We ran r²SCAN on ScPtSi$_3$ (Cmmm) and found that its d$_{NN}$(Pt–Si) is 2.31 angstrom, its NN Si–Si separation is 2.31 angstrom and its d$_{NN}$(Sc–Si) is 2.98 angstrom. When In$_2$Al$_2$PAs$_3$ (P3m1) is calculated with PET-MAD-S 1.6 (machine-learned potential), the formation energy per atom is -0.48 eV atom⁻¹. When Mg$_2$Ni$_{12}$P$_7$ (P-6) is calculated with r²SCAN, the d$_{NN}$(Ni–P) is 2.16 angstrom and the d$_{NN}$(Mg–P) is 2.77 angstrom. We ran r2SCAN+rVV10 on pyrite-type tin dioxide (Pa-3) and found that its elastic shear modulus is 119 GPa and its modulus of elasticity in tension is 305 GPa. Measurements on SnO2 (P42/mnm) find a shear modulus of 98 GPa (polycrystal, ultrasonic) and a Young's modulus of 263 GPa (298 K). When YbAuIn$_2$ (Cmcm) is calculated with r²SCAN, the ratio of absorption cross-section to particle volume for a small sphere suspended in water at wavelengths of 400 to 700 nm is 12 μm²/μm³ and the ratio of absorption cross-section to particle volume for a small sphere suspended in water at wavelengths of 700 to 1350 nm is 5.0 μm²/μm³. When amorphous Ge47In13Te40 is calculated with r2SCAN+rVV10 (remark: a learned potential made the glass; its conductivities tend to be high), the minimum thermal conductivity κ$_{min}$ at 300 K from the Cahill model is 0.36 W/mK, the high-temperature k$_{min}$ from the Cahill model is 0.37 W/mK, the longitudinal sound velocity v$_l$ is 2.94 km s⁻¹ and the transverse sound velocity is 1.67 km s⁻¹. We ran HSE06 on the Sr 3d5/2 core level of antiperovskite Sr3SnO (Pm-3m) (remark: The crystal has few states at the Fermi level, so the lifted electron may raise that level in the supercell, and the energy with it. In r2SCAN such crystals' lines lay up to 0.8 eV above those with the electron taken out) and found that its BE relative to E$_F$ is 132.88 eV. When SrAuSbSe3 (P21/m) is calculated with r2SCAN+rVV10, the Im ε$_{inter}$ at ħω = 0.5 eV is 26, the Im ε$_{inter}$ at ħω = 0.75 eV is 6.5, the Im ε$_{inter}$ at ħω = 1 eV is 3.1, the Im ε$_{inter}$ at ħω = 1.25 eV is 3.2, the Im ε$_{inter}$ at ħω = 1.5 eV is 4.6 and the Im ε$_{inter}$ at ħω = 2 eV is 6.7. When NbPtGa (F-43m) is calculated with r²SCAN, the bulk elastic modulus is 182 GPa. When C$_{16}$H$_{14}$N$_4$O$_6$ (P2$_1$/c) is calculated with r2SCAN+rVV10, the volume is 9.1 Å^3/atom. When InRuO$_4$ (P2/c) is calculated with HSE06, the calculated direct gap E$_g$^dir is 2.29 eV. We ran r²SCAN on barium aluminate (Pnma) and found that its bulk-to-shear modulus ratio is 2.18, its longitudinal sound velocity is 6.44 km s⁻¹, its shear-wave speed c$_s$ is 3.44 km s⁻¹, its Debye sound velocity v$_D$ is 3.84 km s⁻¹, its Debye temp. is 503 K and its lower limit of lattice thermal conductivity is 1.4 W/mK. In the lab, BaAl2O4 (P63) shows a Debye temperature of 428 K (polycrystal, calorimetric, relaxation calorimetry). When Ba3SSe2 (P-3m1) is calculated with PBEsol0, the calculated bandgap energy is 3.44 eV. When K2LiMnO4 (C2/m) is calculated with r2SCAN+U, the net magnetization is 0.25 Bohr magnetons per atom. We ran HSE06 on the Pb$_4$GeTe$_5$(11-20) surface (R-3m) (6.7 Å slab) and found that its calculated E$_g$^dir is 0.278 eV. We ran r²SCAN on TiWC (P2$_1$/c) and found that its R(450 nm) is 51 %, its R(550 nm) is 50 %, its R(633 nm) is 51 % and its R(650 nm) is 51 %. When FeGe$_4$P$_4$ (P1) is calculated with r²SCAN (remark: signs depend on the cell's orientation), the piezoelectric constant e$_{31}$ is 0.03 C/m², the piezoelectric constant e$_{32}$ is -0.02 C/m², the piezoelectric constant e$_{33}$ is 0.15 C/m², the piezoelectric constant e$_{34}$ is 0.05 C/m², the piezoelectric constant e$_{35}$ is -0.09 C/m² and the piezoelectric constant e$_{36}$ is 0.07 C/m². When HfPdFeGa (I-4m2) ([001]–[110] shear strain: +2.4%) is calculated with MGGAC, the average DOS within approximately ±0.4 eV of the Fermi level is 0.525 states/eV per atom and the maximum spin magnetic moment on a single atom is 1.916 Bohr magnetons. We ran r²SCAN on PbMnF$_6$ (R-3) and found that its average electron effective mass is 1.63 mₑ. We ran r²SCAN on Zr$_2$Co$_3$Ru (P6$_3$/mmc) and found that its avg. Bader vol. (Zr) is 13.7 Å³, its avg. Bader vol. (Co) is 13.7 Å³ and its avg. Bader vol. (Ru) is 19.1 Å³. We ran r2SCAN with HSE06 band edges on N replacing O (N$_\text{O}$) in BaZn$_2$Si$_2$O$_7$ (Cmcm) (8g (0.19, 0.97, 0.25)) and found that its (1+/0) donor level above the valence band is 0.85 eV, its (1+/0) donor level below the conduction band is 4.42 eV, its (0/1-) acceptor level above the valence band is 2.44 eV and its (0/1-) acceptor level below the conduction band is 2.83 eV. We ran HSE06 on Al at an interstitial site (Al$_\text{i}$) in non-crystalline O-Y (40 at.% Y, balance O) (mean value for the sites sampled) (remark: this method failed its lab check; a learned potential made the glass) and found that its (3+/2+) triple donor level above the valence band is 4.39 eV, its (3+/2+) triple donor level below the conduction band is 0.77 eV, its (2+/1+) double donor level above the valence band is 3.66 eV, its (2+/1+) double donor level below the conduction band is 1.49 eV, its (3+/1+) transition level above the valence band is 4.03 eV and its (3+/1+) transition level below the conduction band is 1.13 eV. When LiZnInF$_6$ (P321) is calculated with r2SCAN's bands fitted to HSE06's (with spin-orbit coupling), the electronic band gap used (HSE06 hybrid functional, spin-orbit effects included) is 6.58 eV. We ran r2SCAN+rVV10 on AuAsTe (Cm) and found that its elastic tensor component C$_{44}$ is 3.0 GPa, its elastic tensor component C$_{55}$ is 11.4 GPa, its elastic tensor component C$_{66}$ is 7.3 GPa, its elastic tensor component C$_{15}$ is -5.0 GPa, its elastic tensor component C$_{25}$ is -4.1 GPa and its elastic tensor component C$_{35}$ is -2.0 GPa.